Simulation summary

Crystal, Space group, System, Functional, Remark, Result, experimental value
CaMgAg, "I4mm, tetragonal", -, PET-OMat-S (machine-learned potential), -, lowest ω_opt(Γ) (< 0 if imaginary) 114.8 1/cm, -
ZrRuSi/GaN(10-10) stack, -, -, r2SCAN meta-GGA, -, interface energy 1.35 J m⁻², -
MgRh2Sn, "Fm-3m, cubic", (110) surface, r2SCAN meta-GGA, -, vacuum work function 4.49 eV, -
A-site-ordered perovskite SmCu3Fe4O12, -, -, r2SCAN+U, -, mean Sm Bader volume 13.9 Å^3; mean Cu Bader volume 9.1 Å^3; mean Fe Bader volume 7.2 Å^3; mean O Bader volume 10.9 Å^3, -
ordered ZnSnAs0.5P1.5, "C2, monoclinic", -, r2SCAN with spin–orbit coupling, "The undoped crystal's own electrons and holes change the coefficient by 10 μV/K or more up to 10¹⁸ per cm³ at 900 K, and the second set's often at heavier doping and lower temperature too. Those values hang on the gap, and on giving electrons and holes the same relaxation time. r2SCAN usually makes a gap too narrow. HSE06 gives these bands a gap of 1.37 eV", Seebeck coefficient along the most conductive principal axis at 600 K without doping -432 uV/K; Seebeck coefficient along the most conductive principal axis at 900 K without doping -250 uV/K; undoped Seebeck coefficient along the second-best conducting direction at 600 K -515 uV/K; undoped Seebeck coefficient along the second-best conducting direction at 900 K -303 uV/K; zero-doping Seebeck coefficient at 600 K in the third most conductive principal direction -579 uV/K; zero-doping Seebeck coefficient at 900 K in the third most conductive principal direction -330 uV/K, -
beta-TaON, "P21/c, monoclinic", interstitial N (N(i)), HSE06 hybrid DFT, further charges may be stable, ε(3+/+) − Ev 0.74 eV; Ec − ε(3+/+) 2.41 eV; ε(+/-) − Ev 1.84 eV; Ec − ε(+/-) 1.31 eV; ε(-/3-) − Ev 3.08 eV; Ec − ε(-/3-) 0.07 eV, -
tetragonal GeAs, -, -, HSE06 hybrid DFT, -, lowest ω_opt(Γ) (< 0 if imaginary) 156.8 1/cm, -
NaHgAs, "P21/m, monoclinic", -, r2SCAN+rVV10, -, bulk modulus 21 GPa, -
PdTe2(0001) (P-3m1)/ZnTe(110) (F-43m) interface, -, -, r2SCAN+rVV10 with HSE06 band edges, this method failed a lab check: a barrier's change between two metals on one substrate, Schottky barrier to the conduction band 1.43 eV; Schottky barrier to the valence band 0.601 eV, -
K2HfF6, "Fm-3m, cubic", -, r2SCAN meta-GGA, -, calculated minimum direct energy gap 8.07 eV; calculated electronic band gap Eg with SOC included 8.06 eV, -
VFeP, "Pnma, orthorhombic", -, r2SCAN meta-GGA, -, V 3d orbital occupancy per atom 4.0; centre of gravity of the occupied V 3d states with respect to the Fermi energy -2.43 eV; Fe 3d orbital occupancy per atom 7.0; centre of gravity of the occupied Fe 3d states with respect to the Fermi energy -2.21 eV; P 3p orbital occupancy per atom 3.7; centre of gravity of the occupied P 3p states with respect to the Fermi energy -5.62 eV, -
BaSiO3, "C2/c, monoclinic", -, r2SCAN meta-GGA, -, E_above_hull 0.0 meV/atom; crystal binding energy relative to isolated atoms 6.29 eV/atom; ρ_calc 4.14 g/cm3, BaSiO3 (monoclinic): density = 4.4 g/cm³
P3221 SiO2(01-11) on Fm-3m PbS(110), -, -, r2SCAN+rVV10, -, smallest cross-interface atomic separation 2.11 Å, -
Zr2IrAl3, "P63/mmc, hexagonal", -, r2SCAN meta-GGA, -, shear elastic modulus 97 GPa; elastic modulus (E) 240 GPa, -
ordered Rb0.25K0.5Na0.25Br, "P2/m, monoclinic", -, TM, -, electron band mass 0.38 m₀, -
BiMnO3, "C2/c, monoclinic", -, LAK, -, net magnetization 0.80 Bohr magnetons per atom, "saturation moment per atom = 0.72 μB (monoclinic distorted perovskite, ceramic, 5 K, magnetometry)"
BeCdSi2As4, I-4, "(110) surface, ending in CdSiAs2 over As, from the bulk band edges", HSE06 hybrid DFT, -, surface ionization energy 5.33 eV, -
C6Cl4O2, P21/c, +4.5% biaxial strain in the (001) plane, HSE06+D3, -, a-axis lattice constant 9.088 Å; lattice parameter b 6.101 Å; unit-cell parameter c 8.449 Å; ρ_calc 1.830 g/cm3; mean nearest-neighbour distance 1.413 Å; shortest Cl–X distance (X in the first shell) 1.685 Å, "C6Cl4O2 (P21/c): a = 8.575, b = 5.69, c = 8.7 Å (single crystal, 100 K, single-crystal X-ray diffraction, on the paper's own axes)"
TiO2, -, "O migration by the vacancy mechanism, rutile, charge +2", CCSD(T) embedded in RPA+, not checked against measurements, E_mig for a single NN jump of 2.54 Å 0.79 eV, -
KNbS4, "C2/c, monoclinic", -, r2SCAN+rVV10, -, stiffness coefficient c11 40.7 GPa; stiffness coefficient c12 7.4 GPa; stiffness coefficient c13 10.4 GPa; stiffness coefficient c22 12.3 GPa; stiffness coefficient c23 10.2 GPa; stiffness coefficient c33 65.2 GPa, -
Ca3PdSi3, "C2/m, monoclinic", -, r2SCAN meta-GGA, -, interband imaginary permittivity ε″ at 3 eV 11; interband imaginary permittivity ε″ at 5 eV 6.8, -
NiRh2Ga3, "P4/mmm, tetragonal", -, r2SCAN meta-GGA, -, E_f -0.59 eV/atom, -
CsCeTe4, "P4/nbm, tetragonal", -, r2SCAN+rVV10 shifted to the HSE06 gap, -, calculated absorption onset energy minus bandgap 0.78 eV; optical absorption edge at 10 μm⁻¹ (direct transitions only) 1.82 eV; 589 nm absorption coefficient due to k-conserving transitions 1.7 per μm; ideal PCE at 0.5 μm absorber thickness (direct transitions only) 12.3 %, -
Y5Pd2Ag, "I4/mcm, tetragonal", -, r2SCAN meta-GGA, -, distance between nearest palladium atoms 2.95 Å; nearest-neighbour Y–Pd distance 2.95 Å; nearest-neighbour Y–Ag distance 3.27 Å, -
Bi6SiTe10, "R-3m, rhombohedral", "Te vacancy (V(Te)), Wyck. 6c, x/a = 0, y/b = 0, z/c = 0.18", r2SCAN+rVV10 with HSE06 band edges, "further charges may be stable; By its imaginary polar vibration the perfect crystal would distort at 0 K, and these numbers are for the undistorted form", FWHM at 300 K of the luminescence from electron capture by a centre of charge +1 0.27 eV, -
FrMgNiF6, "Imma, orthorhombic", -, r2SCAN+U shifted to the HSE06 gap, -, n(0) 1.58; electronic dielectric constant 2.50; RI at 589 nm 1.61; Δn (long-wavelength limit) 0.070; birefringence value (Δn) at λ = 589 nm 0.082; νd 29, -
Zr3Fe8Ga, "R3m, rhombohedral", -, r2SCAN meta-GGA, -, "relative change in magnetic moment per unit volumetric strain, (dM/M)/(dV/V) 1.14; bulk modulus of elasticity 137 GPa", -
La(CN2)Cl, P21/m, "Si on N's site, site 2e at 0.57 0.25 0.84", r2SCAN with HSE06 band edges, -, number of singly occupied orbitals in the +3 charge state 0.00; number of singly occupied orbitals in the +1 charge state 0.00; number of singly occupied orbitals in the 0 charge state 1; number of singly occupied orbitals in the -1 charge state 0.00, -
Cs4CdSbAs, "R3m, rhombohedral", -, HSE06 hybrid DFT, -, calculated minimum direct energy gap 1.44 eV; calculated electronic band gap Eg with SOC included 1.17 eV, -
AsSbSeTe2, -, isolated sheet, PBEsol+D3(BJ), doubtful, electron affinity 4.67 eV, -
BaCuO2, "P4/nmm, tetragonal", -, r2SCAN meta-GGA, -, E_f -1.80 eV/atom, -
Sr2RhCu3As4, "P-4m2, tetragonal", -, r2SCAN meta-GGA, -, real part of the dielectric function at 633 nm -3.5; Im(ε) at 633 nm 8.7, -